We ran r2SCAN on the (101) surface of ZrAu2 (I4/mmm) (ending in half a plane of Au over Zr and, on the other side, ending in half a plane of Au over Au) and found that its surface energy γ̄ (mean of top and bottom surfaces) is 1.77 J/m2 and its mean tensile surface stress τ (in-plane average) is 1.1 N/m.
We ran r2SCAN + SOC on negative charge carriers (e⁻) in PtTi₃S₈ (#166) (remark: The undoped crystal's own electrons and holes change the coefficient by 10 μV/K or more up to 10¹⁸ per cm³ at 300 K, up to 10¹⁹ at 600 K and up to 10²⁰ at 900 K, and the second set's often at heavier doping and lower temperature too. Those values, of which some even have their sign reversed, hang on the gap, and on giving electrons and holes the same relaxation time. r2SCAN usually makes a gap too narrow. HSE06 gives these bands a gap of 0.74 eV) and found that its Seebeck coefficient S at T = 900 K and doping concentration 1e+18 cm⁻³ is 59 μV/K, its Seebeck coefficient S at T = 900 K and doping concentration 1e+19 cm⁻³ is 18 μV/K, its Seebeck coefficient S at T = 900 K and doping concentration 1e+20 cm⁻³ is -237 μV/K and its Seebeck coefficient S at T = 900 K and doping concentration 1e+21 cm⁻³ is -187 μV/K.
We ran r2SCAN on Mn₂NiCuSb₂ (#160) and found that its antimony 5s occupation number per atom is 1.7, its antimony 5s band centre (filled states only, Fermi level at zero) is -10.29 eV, its antimony 5p occupation number per atom is 4.0 and its antimony 5p band centre (filled states only, Fermi level at zero) is -3.95 eV.
We ran r2SCAN on VCo₂Cu (#225) and found that its computed band gap is 0.00 eV.
We ran a model fitted to full electron-phonon transport (PBEsol, on bands fitted to HSE06's, with spin-orbit coupling) on BaSi₇P₁₀ (#1) (remark: not converged) and found that its highest direction-averaged hole power factor (PF), modeled by a fit to full matrix elements is 5.6 μW/(cm K²).
We ran HSE06 on Dy2Te5O13 (P-1) (remark: 4f levels left out) and found that its computed smallest direct band-gap energy E_g,dir is 4.27 eV, its computed energy gap including spin-orbit interaction is 4.15 eV and its computed lowest direct energy gap with spin–orbit effects is 4.23 eV.
When Hf₆SnSb₂ (#189) is calculated with r2SCAN, the Bader partial charge averaged over Hf sites is 0.95 e, the Bader partial charge averaged over Sn sites is -1.94 e and the Bader partial charge averaged over Sb sites is -1.87 e.
We ran r2SCAN on La₂AlRhO₆ (#11) and found that its enthalpy of formation is -2.98 eV per atom.
When (C₄N₄S₄Cl₂)(PF₆) (#15) is calculated with r2SCAN+rVV10, the sulfur 3p occupation number per atom is 3.5, the mean energy of the filled sulfur 3p states measured from the valence band edge is -4.51 eV, the chlorine 3p occupation number per atom is 4.9, the mean energy of the filled chlorine 3p states measured from the valence band edge is -3.93 eV, the fluorine 2p occupation number per atom is 5.6 and the mean energy of the filled fluorine 2p states measured from the valence band edge is -5.36 eV.
When Ni3Pt (P4/mmm) is calculated with r2SCAN + SOC, the m_L(Pt) with spins along the a direction is 0.091 μB.
When the (010) facet of PuNiC₂ (#38) (4.5 Å thin film) is calculated with PET-OMat-S (machine-learned potential), the surface energy per unit area is 1.84 J/m2.
We ran r2SCAN with HSE06 band edges on a lithium antisite on the sodium site (Li_Na) in NaLi₃SiO₄ (#88) (under the most favorable growth conditions for the defect) and found that its defect formation energy ΔH_D,q (q = 0, E_F = E_V) is 0.30 eV.
We ran HSE06 on rubidium beryllium phosphate (RbBePO₄) (#33) and found that its computed smallest direct band-gap energy E_g,dir is 6.98 eV, its computed energy gap including spin-orbit interaction is 6.98 eV, its ρ_calc is 3.36 g/cm³ and its E_hull (compound itself excluded from the hull) is -79 meV atom⁻¹.
We ran SG4 on BaPbCu4O4 (I-4m2) and found that its conduction-band effective mass is 0.88 m₀.
We ran HSE06 on PbSnMgTe₃ (#15) (C2 configuration, 71% heteroatomic pairs) (remark: doubtful: a label or description may not fit the structure that was computed) and found that its enthalpy of formation is -0.55 eV per atom.
When ordered CdTe₀.₇₅S₀.₂₅ (#25) is calculated with HSE06+D3, the net magnetization is 0.00 μB/atom.
We ran HSE06 on the (011) facet of Ba(N₃)Cl (#11) (top layer 3 N, then Cl, from the bulk band edges) and found that its surface ionization potential (IP) is 7.28 eV.
When K2MnV2O7 (P-421m) is calculated with r2SCAN+U, the site magnetic moment (max.) is 4.01 μB, the magnetization is 0.00 T and the min(E_non-FM) − E_FM is -1 meV per magnetic atom.
When LiAg₃O₂ (#72) is calculated with r2SCAN, the ion-clamped dielectric constant is 6.87, the ionic contribution to the dielectric constant is 2.71, the index of refraction (n) is 2.62, the optical birefringence is 0.116, the reflectivity below the band gap is 0.200 and the electronic dipole polarizability is 13.3 Å³ per formula unit.
When Ra2BiO4 (I4/mmm) is calculated with r2SCAN, the DOS(E_F) (with SOC) is 0.11 per eV per atom.
When Li₃AuO₃ (#136) is calculated with r2SCAN, the bulk-to-shear modulus ratio is 2.32, the v_l is 4.65 km s⁻¹, the shear wave velocity is 2.44 km s⁻¹, the average speed of sound is 2.72 km s⁻¹, the Debye temperature T_D is 370 K and the amorphous limit of the lattice thermal conductivity is 1.1 W/m·K.
When chalcopyrite lithium aluminum telluride is calculated with r2SCAN+rVV10 and r2SCAN, the wavenumber of the most intense infrared band is 311 cm^-1, the I_IR of the strongest band is 481 km/mol, the sum of IR intensities is 1222 km/mol and the highest polar LO phonon frequency is 359 cm^-1.
We ran r2SCAN+rVV10 on CdBe₄Te₅ (#119) and found that its net magnetization is 0.00 μB/atom.
When MgMnSbO₆ (#163) is calculated with r2SCAN, the avg. spin mag. moment per Mn (own + induced) is 1.99 μB.
We ran r2SCAN on epsilon-Mg₂₃Al₃₀ and found that its D(E_F) is 0.39 per eV per atom.
Experimentally, MoSi2 (I4/mmm) has a formation enthalpy of -132 kJ/mol (298 K, Knudsen effusion). When C40 molybdenum disilicide is calculated with r2SCAN, the enthalpy of formation is -0.44 eV per atom.
We ran r2SCAN on Cm₂Ta₂O₇Cl₂ (#12) and found that its conduction-band density-of-states effective mass is 5.1 m₀, its conduction-band effective DOS at room temperature is 2.9e+20 per cm³, its energy distance to the next-lowest conduction band with the same spin orientation is 0.31 eV, its m_h* is 14 m₀, its valence-band density-of-states effective mass is 14 m₀ and its effective valence band density of states (300 K) is 1.3e+21 per cm³.
Measurements on unstrained BeTe (zinc blende, F-43m) find a band gap of 2.8 eV (300 K, indirect, optical reflection). We ran AM05 on beryllium telluride (BeTe) (#136) ([110] axis strained uniaxially by +1%) and found that its computed band gap is 1.93 eV.
When potassium yttrium polyphosphate (KYP₄O₁₂) (#4) is calculated with HSE06, the computed smallest direct band-gap energy E_g,dir is 7.47 eV and the computed energy gap including spin-orbit interaction is 7.44 eV.
We ran r2SCAN on Mg₈Rh₂Zn (#12) and found that its maximum ρλ over the transport axes is 23.7 ×10⁻¹⁶ Ω m².
We ran r2SCAN on Ca₄NiO₆ (#167) and found that its bulk modulus K is 125 GPa.
When GaAl₄As₄Sb (#119) is calculated with PBEsol (remark: doubtful), the mean high-frequency relative permittivity is 11.09, the lattice thermal conductivity (κ_xx + κ_yy + κ_zz)/3 at room temperature is 27.14 W/m·K, the in-plane (⊥ c) lattice thermal conductivity at room temperature is 31.54 W/m·K, the κ_l,avg (300 K, no isotope scattering) is 27.43 W/m·K and the direction-averaged n(0) is 3.330.